Computed values

When Pa3Ir3Sb4 (I-43d) (element: Sb) is calculated with r2SCAN, harmonic, at constant volume, the C_V(298 K) from r2SCAN harmonic phonons is 242 J/(mol K).
We ran a learned potential, harmonic, on a structure that the potential relaxed and DFT didn't on monoclinic OsIrSnAs3 (#6) (element: Sn) and found that its upper-to-lower edge frequency ratio of the lowest phonon band gap (machine-learning potential, 1 if no gap) is 1, its ZPE (MLIP) is 33.5 meV per atom, its S_vib (298 K, MLIP) is 186.6 J/(mol K), its average vibrational frequency of Sn from a machine-learning potential is 162 cm-1 and its rms displacement of Sn along one axis at 298 K from a machine-learned potential is 0.064 Å.
We ran PET-MAD corrected by r2SCAN, by thermodynamic integration on tetragonal Cu7Be4Zn3 (#123) and found that its melting temperature T_m is 860 K, its enthalpy of fusion from a DFT-corrected potential is 141 kJ/mol and its ΔV_fus/V (interatomic potential with DFT correction) is 3.7 %.
We ran r2SCAN, harmonic, at constant volume on hexagonal K3BaSbTe (#187) (element: Ba) and found that its C_V(298 K) from r2SCAN harmonic phonons is 147.6 J/(mol K).
We ran PBEsol on rock-salt ZrN (Fm-3m) and found that its directionally averaged linear coefficient of thermal expansion (CTE) at 300 K is 6.212 ×10⁻⁶ K⁻¹, its mode-averaged Grüneisen parameter at T = 300 K is 1.802, its heat capacity at 300 K under constant pressure is 40.12 J/(mol K) and its entropy at 298.15 K is 37.94 J/(mol K). As measured, ZrN (Fm-3m) has a linear thermal expansion coefficient of 7.3 10⁻⁶/K (fcc), a heat capacity of 39.6 J/(mol K) (rock salt) and a standard entropy of 38.9 J/(mol K) (cubic, 298 K).
We ran PET-OMAD-S (machine-learned potential) on BePd2 (I4/mmm) and found that its frequency of the lowest Γ-point optical mode (negative values denote imaginary frequencies) is 102.6 cm-1, its directionally averaged linear coefficient of thermal expansion (CTE) at 300 K is 11.79 ×10⁻⁶ K⁻¹, its CTE perpendicular to c at 300 K is 10.82 ×10⁻⁶ K⁻¹, its linear thermal expansivity along c at 300 K is 13.72 ×10⁻⁶ K⁻¹, its mode-averaged Grüneisen parameter at T = 300 K is 2.150 and its heat capacity at 300 K under constant pressure is 67.65 J/(mol K).
We ran PET-OMAD-S (machine-learned potential) on trigonal Y3MgTl2 (#164) and found that its directionally averaged linear coefficient of thermal expansion (CTE) at 300 K is 15.43 ×10⁻⁶ K⁻¹, its mode-averaged Grüneisen parameter at T = 300 K is 1.655, its heat capacity at 300 K under constant pressure is 148.62 J/(mol K) and its entropy at 298.15 K is 263.40 J/(mol K).
We ran self-consistent phonons (a learned potential corrected by PBEsol, on DFT's structure as the potential relaxed it when warm) on rhombohedral potassium calcium iodide (KCaI3) (#167) (temperature: 300) and found that its SCPH phonon entropy at 300 K using a machine-learned potential corrected to PBEsol is 274.5 J/(mol K) and its SCPH phonon stabilisation temperature with an interatomic potential corrected to PBEsol is 230 K.
We ran PBEsol on B2 CoAl (Pm-3m) and found that its directionally averaged linear coefficient of thermal expansion (CTE) at 300 K is 9.192 ×10⁻⁶ K⁻¹, its mode-averaged Grüneisen parameter at T = 300 K is 1.673, its heat capacity at 300 K under constant pressure is 43.92 J/(mol K) and its entropy at 298.15 K is 41.94 J/(mol K). In experiments on it, the standard entropy is 54.4 J/(mol K) (cubic, 298 K).
When cubic WTc (#221) is calculated with PBEsol, harmonic, at constant volume, the vibrational heat capacity at 298 K from PBEsol harmonic phonon calculations is 48.0 J/(mol K).
When zinc-blende indium(III) antimonide (InSb) is calculated with PBEsol, the directionally averaged linear coefficient of thermal expansion (CTE) at 300 K is 5.277 ×10⁻⁶ K⁻¹, the mode-averaged Grüneisen parameter at T = 300 K is 0.584, the heat capacity at 300 K under constant pressure is 48.50 J/(mol K) and the entropy at 298.15 K is 88.80 J/(mol K). When it is measured, the linear thermal expansion coefficient is 4.7 10⁻⁶/K (sphalerite, 300 K), the Grüneisen parameter is 0.8, the heat capacity is 48 J/(mol K) (zincblende) and the standard entropy is 86 J/(mol K) (cubic).
We ran LDA on rock-salt yttrium monoselenide (YSe) (#225) and found that its directionally averaged linear coefficient of thermal expansion (CTE) at 300 K is 11.51 ×10⁻⁶ K⁻¹, its mode-averaged Grüneisen parameter at T = 300 K is 1.817, its heat capacity at 300 K under constant pressure is 49.20 J/(mol K) and its entropy at 298.15 K is 73.60 J/(mol K).
When anti-CdI2-type tantalum hemicarbide (Ta2C) is calculated with PBEsol, the frequency of the lowest Γ-point optical mode (negative values denote imaginary frequencies) is 128.8 cm-1, the directionally averaged linear coefficient of thermal expansion (CTE) at 300 K is 4.194 ×10⁻⁶ K⁻¹, the CTE perpendicular to c at 300 K is 4.353 ×10⁻⁶ K⁻¹, the linear thermal expansivity along c at 300 K is 3.876 ×10⁻⁶ K⁻¹, the mode-averaged Grüneisen parameter at T = 300 K is 1.417 and the heat capacity at 300 K under constant pressure is 59.91 J/(mol K). Experimentally, it has a linear thermal expansion coefficient of 7.8 10⁻⁶/K and a heat capacity of 60.95 J/(mol K) (298.15 K).
When LiTaH4 (I41/amd) (element: H) is calculated with PET-MAD, harmonic, on a structure that the potential relaxed and DFT didn't, the upper-to-lower edge frequency ratio of the lowest phonon band gap (machine-learning potential, 1 if no gap) is 1.62, the ZPE (MLIP) is 175.6 meV per atom, the S_vib (298 K, MLIP) is 54.0 J/(mol K), the average vibrational frequency of H from a machine-learning potential is 1290 cm-1, the average H force constant (MLIP) is 104 N/m and the rms displacement of H along one axis at 0 K from a machine-learned potential is 0.1186 Å.
We ran PET-OMAD-S (machine-learned potential) on orthorhombic TiMo3 (#65) and found that its frequency of the lowest Γ-point optical mode (negative values denote imaginary frequencies) is 110.4 cm-1, its directionally averaged linear coefficient of thermal expansion (CTE) at 300 K is 6.136 ×10⁻⁶ K⁻¹, its mode-averaged Grüneisen parameter at T = 300 K is 1.539, its heat capacity at 300 K under constant pressure is 93.44 J/(mol K) and its entropy at 298.15 K is 115.04 J/(mol K).
When hexagonal ordered Hf0.25Ti0.75B2 (#191) is calculated with PBEsol, the directionally averaged linear coefficient of thermal expansion (CTE) at 300 K is 4.739 ×10⁻⁶ K⁻¹, the mode-averaged Grüneisen parameter at T = 300 K is 1.310, the heat capacity at 300 K under constant pressure is 45.24 J/(mol K) and the entropy at 298.15 K is 31.23 J/(mol K).
When cubic carbon (C) (#227) (at a pressure of 3 GPa) is calculated with PET-OMAD-S (machine-learned potential), the directionally averaged linear coefficient of thermal expansion (CTE) at 300 K is 1.283 ×10⁻⁶ K⁻¹, the mode-averaged Grüneisen parameter at T = 300 K is 0.874, the heat capacity at 300 K under constant pressure is 6.454 J/(mol K) and the entropy at 298.15 K is 2.479 J/(mol K). When C (diamond, Fd-3m) at ambient pressure is measured, the linear thermal expansion coefficient is 1 10⁻⁶/K (298 K), the Grüneisen parameter is 1.1 (293 K, from expansion), the heat capacity is 6.113 J/(mol K) (298 K) and the standard entropy is 0.568 cal/(mol K) (298 K).
We ran PBEsol, quasi-harmonic to first order, at constant pressure, with the electrons' part, if any on orthorhombic ZrPtSi (#62) and found that its molar heat capacity C_p at 300 K using the PBEsol functional is 69.0 J/(mol K).
We ran r2SCAN, harmonic, at constant volume on CsIBr (I4/mmm) and found that its C_V(298 K) from r2SCAN harmonic phonons is 74.1 J/(mol K).
We ran PET-OMAD-S (machine-learned potential) on cubic Nb3V (#225) and found that its directionally averaged linear coefficient of thermal expansion (CTE) at 300 K is 8.904 ×10⁻⁶ K⁻¹, its mode-averaged Grüneisen parameter at T = 300 K is 1.644, its heat capacity at 300 K under constant pressure is 96.76 J/(mol K) and its entropy at 298.15 K is 143.48 J/(mol K).
We ran r2SCAN, harmonic on hexagonal dinickel silicide (Ni2Si) (#189) and found that its high-to-low edge ratio of the lowest-lying vibrational band gap at the r2SCAN level (1 if no gap opens) is 1.06, its zero-point vibrational energy (ZPVE) from the r2SCAN meta-GGA is 45.1 meV per atom and its vibrational entropy S_vib at 298 K (r2SCAN) is 75.0 J/(mol K).
We ran PBEsol, quasi-harmonic to first order, at constant pressure on hexagonal Ti2CS (#194) and found that its molar heat capacity C_p at 300 K using the PBEsol functional is 78.4 J/(mol K).
When aragonite-type neodymium orthoborate (NdBO3) is calculated with r2SCAN, quasi-harmonic to first order, at constant pressure, with the electrons' part, if any, the constant-pressure heat capacity C_p at 300 K computed with the r2SCAN functional is 84.5 J/(mol K).
We ran PBEsol on cubic Nb3W (#225) and found that its directionally averaged linear coefficient of thermal expansion (CTE) at 300 K is 6.289 ×10⁻⁶ K⁻¹, its mode-averaged Grüneisen parameter at T = 300 K is 1.702, its heat capacity at 300 K under constant pressure is 98.04 J/(mol K) and its entropy at 298.15 K is 132.36 J/(mol K).
When rhombohedral nickel monoaluminide (NiAl) (#166) is calculated with PBEsol, the directionally averaged linear coefficient of thermal expansion (CTE) at 300 K is 11.81 ×10⁻⁶ K⁻¹, the mode-averaged Grüneisen parameter at T = 300 K is 1.927, the heat capacity at 300 K under constant pressure is 45.90 J/(mol K) and the entropy at 298.15 K is 51.80 J/(mol K). When NiAl (B2 (CsCl type), Pm-3m) is measured, the linear thermal expansion coefficient is 15.1 10⁻⁶/K. When NiAl (Pm-3m) is measured, the heat capacity is 45.9 J/(mol K) (300 K). When NiAl (cubic, Pm-3m) is measured, the standard entropy is 54.1 J/(mol K) (298 K).
When A15 V3Sn (#223) is calculated with PET-OMAD-S (machine-learned potential), the frequency of the lowest Γ-point optical mode (negative values denote imaginary frequencies) is 91.42 cm-1, the directionally averaged linear coefficient of thermal expansion (CTE) at 300 K is 10.11 ×10⁻⁶ K⁻¹, the mode-averaged Grüneisen parameter at T = 300 K is 1.899, the heat capacity at 300 K under constant pressure is 94.16 J/(mol K) and the entropy at 298.15 K is 118.00 J/(mol K). As measured, it has a standard entropy of 124.7 J/(mol K) (cubic, 298 K).
We ran PET-OMAD-S (machine-learned potential) on Li2AuIn (F-43m) and found that its frequency of the lowest Γ-point optical mode (negative values denote imaginary frequencies) is 118.3 cm-1, its directionally averaged linear coefficient of thermal expansion (CTE) at 300 K is 20.75 ×10⁻⁶ K⁻¹, its mode-averaged Grüneisen parameter at T = 300 K is 1.670, its heat capacity at 300 K under constant pressure is 93.76 J/(mol K) and its entropy at 298.15 K is 137.00 J/(mol K).
We ran r2SCAN+rVV10, harmonic on monoclinic Sr(OH)2·H2O (#7) and found that its high-to-low edge ratio of the lowest-lying vibrational band gap at the r2SCAN level (1 if no gap opens) is 1.06, its zero-point vibrational energy (ZPVE) from the r2SCAN meta-GGA is 180.0 meV per atom and its vibrational entropy S_vib at 298 K (r2SCAN) is 124.0 J/(mol K).
We ran PBEsol, harmonic, at constant volume on cubic GdPd6Ag (#225) and found that its vibrational heat capacity at 298 K from PBEsol harmonic phonon calculations is 192.8 J/(mol K).
When hexagonal trititanium aluminide (Ti3Al) (#194) is calculated with PBEsol (remark: doubtful: the result may have an error that comes from the set-up or the analysis), the directionally averaged linear coefficient of thermal expansion (CTE) at 300 K is 7.747 ×10⁻⁶ K⁻¹, the CTE perpendicular to c at 300 K is 7.578 ×10⁻⁶ K⁻¹, the linear thermal expansivity along c at 300 K is 8.087 ×10⁻⁶ K⁻¹, the mode-averaged Grüneisen parameter at T = 300 K is 1.225, the heat capacity at 300 K under constant pressure is 90.48 J/(mol K) and the entropy at 298.15 K is 99.44 J/(mol K). Experiment gives Ti3Al (P63/mmc) a linear thermal expansion coefficient of 12 10⁻⁶/K (296 to 1273 K) and a linear thermal expansion coefficient of 12 10⁻⁶/K (D0_19).
When orthorhombic YbPdAl (#62) is calculated with PBEsol, quasi-harmonic to first order, at constant pressure, with the electrons' part, if any, the molar heat capacity C_p at 300 K using the PBEsol functional is 75.0 J/(mol K).
When orthorhombic Ho2InSnGe (#65) is calculated with a learned potential, quasi-harmonic to first order, at constant pressure, on a structure that the potential relaxed and DFT didn't, the heat capacity at constant pressure at 300 K by a learned potential is 124.5 J/(mol K).